DFT results

[r2SCAN0] Ca24Mg7ScO32 (Fmmm): V/N = 12.6 Å³/atom
[r²SCAN] ordered Hf2CTe0.5S0.5 (P-6m2): V/N = 16.2 Å³/atom
[r²SCAN] Nb2AuC (P6_3/mmc): V/N = 15.0 Å³/atom
[r²SCAN] Rb2PbP2O7 (C2/c): V/N = 16.4 Å³/atom
[HSE] ordered GeS0.2Se0.6Te0.2 (R3m), under biaxial strain of +1% in the (0001) plane: V/N = 23.8 Å³/atom
[MS-PBEl] Al4CO4 (Cmc21), +0.5% biaxial strain in the (001) plane: V/N = 12.7 Å³/atom [experiment: unstrained Al4CO4 (Cmc21): volume 12.46 Å³/atom (diffraction)]
[SOGGA11] ordered Sr0.5Ca0.5AuSb (Cm): V/N = 29.0 Å³/atom
[WC] Mg4RhAu (P4/mmm): V/N = 17.7 Å³/atom
[r²SCAN] BiB3O6 (P2_1): V/N = 8.9 Å³/atom [experiment: BiB3O6 (C2): volume 11.13 Å³/atom (diffraction)]
[r2SCAN+rVV10] C14H11CdClN4S (P-1): V/N = 11.2 Å³/atom
[r2SCAN+rVV10] Zn2Ga9AlSiAs2Te11Se2 (P1): V/N = 28.4 Å³/atom
[r²SCAN] LuBiRu2O7 (Imma): V/N = 12.1 Å³/atom
[r²SCAN] Gd2Mg3Ni2 (Cmmm): V/N = 21.8 Å³/atom
[r2SCAN+U] CuOsO3 (C2/m): V/N = 14.1 Å³/atom
[HSE06+D3] ordered W0.5Mo0.5S2 (Pmma): V/N = 16.7 Å³/atom
[r2SCAN+rVV10] NiPd3Sb12 (R-3): V/N = 25.8 Å³/atom
[r²SCAN] rock-salt MgSe: V/N = 20.4 Å³/atom
[SevenNet-0 (machine-learned potential)] In5GaP6 (C2): V/N = 25.4 Å³/atom
[r2SCAN+U] GdNi7O12 (Im-3): V/N = 9.3 Å³/atom
[r²SCAN] Sc7BCl12 (R3), NM calculation: V/N = 21.8 Å³/atom [experiment: Sc7BCl12 (R-3): volume 21.75 Å³/atom (diffraction)]
[HSEsol] Rb2CdSnS4 (I-42m): V/N = 26.8 Å³/atom
[r2SCAN+rVV10] BaTh3As4 (P6_3/mmc): V/N = 29.0 Å³/atom
[r²SCAN] LiO8 (C2), -0.8% biaxial strain in the (001) plane: V/N = 10.0 Å³/atom
[GGA-PBEsol] Sn3Bi2Se6 (P-31m): V/N = 28.6 Å³/atom
[r²SCAN] Cs2LiIn3F12 (R-3m): V/N = 17.7 Å³/atom
[r²SCAN] TbHS (P-6m2): V/N = 15.3 Å³/atom
[GGA-PBEsol] Ta5Re (P4/mmm): V/N = 17.0 Å³/atom
[PET-OMat-S (machine-learned potential)] Ni5Ag (P4/mmm): V/N = 11.9 Å³/atom
[r²SCAN] Er2Mn12P7 (P-6): V/N = 13.9 Å³/atom
[r²SCAN] LaMgAu4In2 (R-3m): V/N = 21.5 Å³/atom
[r2SCAN+rVV10] C20H22Br2N2O2 (P-1): V/N = 9.7 Å³/atom [experiment: volume 10.10 Å³/atom (113 K, diffraction)]
[r²SCAN] Ag3As (I4/mmm): V/N = 17.8 Å³/atom